DFT results

## InGaSe<sub>2</sub>Cl<sub>2</sub> in P2<sub>1</sub>, #4
HSE results
computed direct band gap: 3.41 eV
crystal density: 3.68 g/cm3
ΔE vs. competing phases: 11 meV per atom

## Ag<sub>2</sub>Hg in Immm, #71
r²SCAN results
volume per atom: 18.7 Å³/atom

## Sr<sub>3</sub>Ag<sub>2</sub>Sc<sub>2</sub>O<sub>5</sub>S<sub>2</sub> in I4/mmm, #139, holes
HSE06+SOC results
maximum PF/τ at room temperature: 11 ×10¹⁰ W/(m K² s)
maximum PF/τ at 600 K: 18 ×10¹⁰ W/(m K² s)
maximum PF/τ at 900 K: 23 ×10¹⁰ W/(m K² s)

## BaMnF<sub>4</sub> in Cmc2<sub>1</sub>, #36
r²SCAN+U results
maximum local magnetic moment: 4.20 μB
saturation magnetization: 0.00 T
energy of the lowest non-ferromagnetic order relative to the ferromagnetic state: -15 meV per magnetic atom
measured: ordered moment = 4.8 μB (for Mn, neutron diffraction)

## NbRuRhIr in Pmmm
r²SCAN results
plasma frequency: 6.20 eV
rms Fermi velocity ⟨v_F²⟩^(1/2): 5.60 ×10⁵ m/s
product of resistivity and mean free path: 7.83 ×10⁻¹⁶ Ω m²
plasma frequency along the direction where it is lowest: 5.72 eV
max. plasma freq.: 6.69 eV
electrical resistivity times electron mean free path (ρ·λ) for transport along the best axis: 6.97 ×10⁻¹⁶ Ω m²

## wurtzite AlN, Be<sub>Al</sub>–S<sub>N</sub>
HSE results
E(+/0) - E<sub>VBM</sub>: 0.30 eV
E<sub>CBM</sub> - E(+/0): 5.30 eV

## YNb<sub>2</sub>Ru<sub>3</sub> in P4/mmm, #123
r²SCAN results
lattice parameter a: 3.165 Å
c-axis length: 10.36 Å
crystal density: 9.252 g/cm3
nearest-neighbor distance averaged over all atoms: 2.736 Å

## KB3S5 in P1
r²SCAN+D3(BJ) results
remark: doubtful
directional harmonic mean hole mass ⟨1/m<sub>h</sub>*⟩⁻¹: 4.396 m₀

## Rb<sub>3</sub>Np(PO<sub>4</sub>)<sub>2</sub> in C2/m, #12
HSE results
computed band gap: 3.26 eV

## SrCaBi2O6 in R3, -0.75% biaxial strain in the (10-10) plane
HLE16 results
mean high-frequency relative permittivity: 4.243
isotropically averaged refractive index n(λ → ∞): 2.060

## corundum-type V<sub>2</sub>O<sub>3</sub>
revPBE results
remark: in its own antiferromagnetic order
magnetic moment: 0.00 μB per atom

## Ag<sub>4</sub>AlGa<sub>3</sub>Se<sub>8</sub> in P1, #1
GGA-PBEsol results
ΔE<sub>f</sub>: -0.45 eV per atom

## AgScSe2 in I41/amd, (100) surface
r²SCAN results
E<sub>surf</sub>: 0.37 J/m^2

## ZrRhPdGa in F-43m, #216
r²SCAN results
number of electrons in occupied 4s states per Ga atom: 1.2
E<sub>F</sub>-referenced center of mass of the occupied Ga 4s partial DOS: -7.25 eV
number of electrons in occupied 4p states per Ga atom: 2.4
E<sub>F</sub>-referenced center of mass of the occupied Ga 4p partial DOS: -3.44 eV

## Ba<sub>2</sub>TaN<sub>3</sub> in C2/c, #15, (0 0 1) face, 6.6 Å thick film
GGA-PBEsol results
E<sub>surf</sub>: 0.71 J/m^2

## AgInSe2 in Pna21, holes
HSE06+SOC results
Seebeck coefficient S at T = 600 K and doping concentration 1e+18 cm⁻³: 588 μV/K
Seebeck coefficient S at T = 600 K and doping concentration 1e+19 cm⁻³: 392 μV/K
Seebeck coefficient S at T = 600 K and doping concentration 1e+20 cm⁻³: 212 μV/K
Seebeck coefficient S at T = 600 K and doping concentration 1e+21 cm⁻³: 82 μV/K